| Compound | Symmetry | Functional | Remark | Result | measured |
|---|---|---|---|---|---|
| GeHg₂O₄ | No. 70 | r²SCAN | - | volume 14.8 Å³/atom | volume 14.35 Å³/atom (diffraction) |
| TaVW6 | P4/mmm | r²SCAN | - | shear elastic modulus 128 GPa; Young's modulus 334 GPa; Poisson ratio 0.31; mass density 17.6 g/cc; incompressibility K 291 GPa; universal anisotropy factor AU 0.09 | - |
| Cu₂GeHgSe₃Te | No. 8 | r2SCAN with spin–orbit coupling | The undoped crystal's own electrons and holes change the coefficient by 10 μV/K or more up to 10¹⁹ per cm³ at 300 K, up to 10²⁰ at 600 K and up to 10²⁰ at 900 K, and the second set's often at heavier doping and lower temperature too. Those values, of which some even have their sign reversed, hang on the overlap, and on giving electrons and holes the same relaxation time. r2SCAN can close a real gap. HSE06 gives these bands a gap of 0.38 eV | S_undoped(300 K) with DOS scattering -94 μV K⁻¹; S_undoped(600 K) with DOS scattering -87 μV K⁻¹; S_undoped(900 K) with DOS scattering -77 μV K⁻¹ | - |
| F₄SnTl₂ | No. 11 | r²SCAN | - | per-atom electron population of the occupied Sn(5p) states 1.0; occupied Sn 5p band centre relative to the VBM -3.60 eV; per-atom electron population of the occupied F(2p) states 5.6; occupied F 2p band centre relative to the VBM -3.98 eV | - |